Simulation summary

1. Ca2Sn2S5 (Cmc21): r2SCAN+rVV10 gap slope with pressure -487 meV/GPa, calculated gap slope with log volume 9.05 eV, calculated least direct gap slope with log volume 6.71 eV, hydrostatic bulk modulus 18.6 GPa
2. tetragonal Ag₂BeSiSe₄ (I-4): DFT-r2SCAN gap slope with pressure 52.6 meV/GPa, calculated gap slope with log volume -3.25 eV, calculated least direct gap slope with log volume -3.25 eV, hydrostatic bulk modulus 61.8 GPa
3. triclinic thallium carbodiimide (P-1): r2SCAN+rVV10 gap slope with pressure -116 meV/GPa, calculated gap slope with log volume 2.03 eV, hydrostatic bulk modulus 17.4 GPa
4. (NH4)2Fe(C2O4)Cl3·2H2O (P21/m): r2SCAN+U+rVV10 gap slope with pressure 18.7 meV/GPa, calculated gap slope with log volume -0.13 eV, calculated least direct gap slope with log volume -0.06 eV, log moment slope with log volume 0.00, hydrostatic bulk modulus 6.8 GPa
5. monoclinic Ca₂GaIrO₆ (P2₁/c): DFT-r2SCAN gap slope with pressure -6.6 meV/GPa, calculated gap slope with log volume 1.20 eV, calculated least direct gap slope with log volume 1.11 eV, log moment slope with log volume 0.26, hydrostatic bulk modulus 181 GPa
6. Ag3In(AsO4)2 (C2/m): DFT-r2SCAN gap slope with pressure 6.0 meV/GPa, calculated gap slope with log volume -0.58 eV, calculated least direct gap slope with log volume -0.84 eV, hydrostatic bulk modulus 96.1 GPa
7. orthorhombic LaPTe (Pnma): r2SCAN+rVV10 gap slope with pressure -23.3 meV/GPa, calculated gap slope with log volume 1.27 eV, calculated least direct gap slope with log volume -0.15 eV, hydrostatic bulk modulus 54.3 GPa
8. orthorhombic calcium zirconate (Cmcm): DFT-r2SCAN gap slope with pressure 12.4 meV/GPa, calculated gap slope with log volume -2.04 eV, calculated least direct gap slope with log volume -2.04 eV, hydrostatic bulk modulus 164 GPa; vs measured: CaZrO3 (Pnma): bulk modulus = 154 GPa (high-pressure diffraction)
9. orthorhombic Mg₃ZnO₄ (Cmmm): DFT-r2SCAN gap slope with pressure 44.0 meV/GPa, calculated gap slope with log volume -7.61 eV, calculated least direct gap slope with log volume -7.69 eV, hydrostatic bulk modulus 173 GPa
10. Sr2AgSb (Fm-3m): r2SCAN+rVV10 gap slope with pressure -26.1 meV/GPa, calculated gap slope with log volume 1.00 eV, calculated least direct gap slope with log volume -1.12 eV, hydrostatic bulk modulus 38.4 GPa
11. Sr₂ScOsO₆ double perovskite: DFT-r2SCAN gap slope with pressure -8.1 meV/GPa, calculated gap slope with log volume 1.37 eV, calculated least direct gap slope with log volume 1.10 eV, log moment slope with log volume 0.15, hydrostatic bulk modulus 169 GPa
12. trigonal HgZnNiF₆ (P-31c): r2SCAN+U gap slope with pressure 20.9 meV/GPa, calculated gap slope with log volume -1.80 eV, calculated least direct gap slope with log volume -1.84 eV, log moment slope with log volume -0.01, hydrostatic bulk modulus 86.1 GPa
13. rhombohedral Ag₂TiTeO₆ (R3): DFT-r2SCAN gap slope with pressure -14.2 meV/GPa, calculated gap slope with log volume 1.48 eV, calculated least direct gap slope with log volume 1.57 eV, hydrostatic bulk modulus 104 GPa
14. orthorhombic Ba₅As₂O₂ (Fmmm): r2SCAN+rVV10 gap slope with pressure 11.9 meV/GPa, calculated gap slope with log volume -0.49 eV, calculated least direct gap slope with log volume -0.56 eV, hydrostatic bulk modulus 41.3 GPa
15. monoclinic cesium tetrafluoroarsenate(III) (P2₁): DFT-r2SCAN gap slope with pressure -41.7 meV/GPa, calculated gap slope with log volume 0.59 eV, calculated least direct gap slope with log volume 0.61 eV, hydrostatic bulk modulus 14.2 GPa
16. HoScS3 (Pnma): DFT-r2SCAN (remark: 4f levels left out) gap slope with pressure -28.9 meV/GPa, calculated gap slope with log volume 2.30 eV, calculated least direct gap slope with log volume 1.02 eV, hydrostatic bulk modulus 79.3 GPa
17. orthorhombic CeSi₃N₅ (P2₁2₁2₁): DFT-r2SCAN gap slope with pressure -2.1 meV/GPa, calculated gap slope with log volume 0.35 eV, calculated least direct gap slope with log volume 0.34 eV, log moment slope with log volume 0.12, hydrostatic bulk modulus 169 GPa
18. CaMg14FeO16 (Pmmm): r2SCAN+U gap slope with pressure 37.4 meV/GPa, calculated gap slope with log volume -6.03 eV, log moment slope with log volume 0.03, hydrostatic bulk modulus 161 GPa
19. hexagonal CaPdO₃ (P6₃22): DFT-r2SCAN gap slope with pressure 5.8 meV/GPa, calculated gap slope with log volume -0.60 eV, calculated least direct gap slope with log volume -0.24 eV, hydrostatic bulk modulus 102 GPa
20. triclinic C₆H₁₂N₆O₁₀Zn (P-1): r2SCAN+rVV10 gap slope with pressure -9.1 meV/GPa, calculated gap slope with log volume 0.18 eV, calculated least direct gap slope with log volume 0.22 eV, hydrostatic bulk modulus 19.9 GPa
21. V2O4(OH) (C2/m): r2SCAN+U gap slope with pressure 23.6 meV/GPa, calculated gap slope with log volume -1.32 eV, calculated least direct gap slope with log volume -1.30 eV, log moment slope with log volume 0.26, hydrostatic bulk modulus 55.9 GPa
22. tetragonal Mg₁₀PtBi₄ (I4/m): r2SCAN+rVV10 gap slope with pressure 63.6 meV/GPa, calculated gap slope with log volume -2.71 eV, calculated least direct gap slope with log volume -3.18 eV, hydrostatic bulk modulus 42.6 GPa
23. BaCaYSbO6 (F-43m): DFT-r2SCAN gap slope with pressure 62.1 meV/GPa, calculated gap slope with log volume -9.14 eV, calculated least direct gap slope with log volume -9.14 eV, hydrostatic bulk modulus 147 GPa
24. orthorhombic GaSeF (Pnnm): r2SCAN+rVV10 gap slope with pressure -27.3 meV/GPa, calculated gap slope with log volume 0.89 eV, calculated least direct gap slope with log volume 0.89 eV, hydrostatic bulk modulus 32.6 GPa